Simulation summary

## ScTi2InN in P4/mmm
PBEsol+DMFT results
electronic heat capacity coefficient γ: 15.325 mJ/(mol K²)

## cubic PdCr$_3$ in Pm-3n, no. 223
PBEsol+DMFT results
electronic heat capacity coefficient γ: 23.064 mJ/(mol K²)

## tetragonal Ni$_3$Rh$_4$Ge(100) in I4/mmm, no. 139, 3.8 Å thick film
PBEsol+DMFT results
electronic heat capacity coefficient γ: 90.08 mJ/(mol K²)

## rhombohedral Al$_4$Pt$_2$Ti in R-3m, no. 166, -0.75% biaxial strain parallel to (11-20)
PBEsol+DMFT results
electronic heat capacity coefficient γ: 21.084 mJ/(mol K²)

## tetragonal BiZrTi in P4/nmm, no. 129, in the ScZrBi lattice
PBEsol+DMFT results
electronic heat capacity coefficient γ: 20.448 mJ/(mol K²)

## tetragonal ZnNi$_9$Sb$_2$ in P4/mmm, no. 123
PBEsol+DMFT results
electronic heat capacity coefficient γ: 37.85 mJ/(mol K²)

## rhombohedral Co$_3$FeSc$_2$ in R-3m, no. 166, -0.8% biaxial strain parallel to (0001)
PBEsol+DMFT results
electronic heat capacity coefficient γ: 43.032 mJ/(mol K²)

## TiAgZnAl in Pmmm
PBEsol+DMFT results
electronic heat capacity coefficient γ: 8.816 mJ/(mol K²)

## AgCuTeO in P4/nmm, (100) surface, 5.6 Å film
PBEsol+DMFT results
electronic heat capacity coefficient γ: 21.856 mJ/(mol K²)

## YZn3Ni2 in Cmmm
PBEsol+DMFT results
electronic heat capacity coefficient γ: 9.180 mJ/(mol K²)

## orthorhombic MoVP$_2$ in Imm2, no. 44
PBEsol+DMFT results
electronic heat capacity coefficient γ: 5.952 mJ/(mol K²)

## hexagonal SnCoMg$_2$ in P6$_3$/mmc, no. 194
PBEsol+DMFT results
electronic heat capacity coefficient γ: 7.412 mJ/(mol K²)

## orthorhombic Ni$_2$Sc$_2$Si in Immm, no. 71
PBEsol+DMFT results
electronic heat capacity coefficient γ: 10.280 mJ/(mol K²)

## tetragonal Al$_4$Cu$_2$CoPt in I4/mmm, no. 139
PBEsol+DMFT results
electronic heat capacity coefficient γ: 9.064 mJ/(mol K²)

## orthorhombic CuPdCo$_6$ in Pmm2, no. 25
PBEsol+DMFT results
electronic heat capacity coefficient γ: 123.76 mJ/(mol K²)

## MgLaCoAl2 in P4/mmm
PBEsol+DMFT results
electronic heat capacity coefficient γ: 3.895 mJ/(mol K²)

## orthorhombic ordered Ba$_{0.5}$Sr$_{0.5}$Cu$_3$O$_4$ in Immm, no. 71
PBEsol+DMFT results
electronic heat capacity coefficient γ: 24.752 mJ/(mol K²)

## PdAuAgSn2 in P3m1, on the lattice of PdAuCuSn2
PBEsol+DMFT results
electronic heat capacity coefficient γ: 3.295 mJ/(mol K²)

## rutile VO2 in P42/mnm, +2.25% shear strain between [110] and [001]
PBEsol+DMFT results
electronic heat capacity coefficient γ: 21.417 mJ/(mol K²)

## orthorhombic Ru$_3$ZrO$_8$ in Immm, no. 71, in the TiRu$_3$O$_8$ lattice
PBEsol+DMFT results
electronic heat capacity coefficient γ: 56.42 mJ/(mol K²)

## hexagonal molybdenum monophosphide (MoP), sheared by +1.5% between the [11-20] and [1-100] axes
PBEsol+DMFT results
electronic heat capacity coefficient γ: 2.000 mJ/(mol K²)
expt.: MoP (P-6m2): Sommerfeld coefficient = 2.38 mJ/(mol K²) (from the heat capacity, on a single crystal)

## tetragonal RuY$_2$F$_2$(100) in I4/mmm, no. 139, 12.2 Å thick film
PBEsol+DMFT results
electronic heat capacity coefficient γ: 2.225 mJ/(mol K²)

## tetragonal PtCo$_4$V$_2$GeSi$_4$ in I4mm, no. 107
PBEsol+DMFT results
electronic heat capacity coefficient γ: 50.62 mJ/(mol K²)

## tetragonal Cu$_2$YO$_4$ in I4$_1$/a, no. 88
PBEsol+DMFT results
electronic heat capacity coefficient γ: 18.998 mJ/(mol K²)

## trigonal Mo$_2$Nb(10-10) in P-3m1, no. 164, 7.8 Å thick film
PBEsol+DMFT results
electronic heat capacity coefficient γ: 7.680 mJ/(mol K²)

## tetragonal NiSc$_2$Mg in P4/mmm, no. 123
PBEsol+DMFT results
electronic heat capacity coefficient γ: 7.888 mJ/(mol K²)

## cubic Ti$_3$ScN$_4$ in Pm-3m, no. 221
PBEsol+DMFT results
electronic heat capacity coefficient γ: 8.048 mJ/(mol K²)

## VNbP2 in P-3m1
PBEsol+DMFT results
electronic heat capacity coefficient γ: 7.352 mJ/(mol K²)

## monoclinic BiRu$_4$Y$_3$ in C2/m, no. 12
PBEsol+DMFT results
electronic heat capacity coefficient γ: 12.928 mJ/(mol K²)

## tetragonal Pt$_3$Ni$_5$ in I-4m2, no. 119
PBEsol+DMFT results
electronic heat capacity coefficient γ: 68.888 mJ/(mol K²)

## tetragonal WTiGe in P4/nmm, no. 129
PBEsol+DMFT results
electronic heat capacity coefficient γ: 6.084 mJ/(mol K²)

## CsCl-type ruthenium monoaluminide (RuAl)
PBEsol+DMFT results
electronic heat capacity coefficient γ: 4.690 mJ/(mol K²)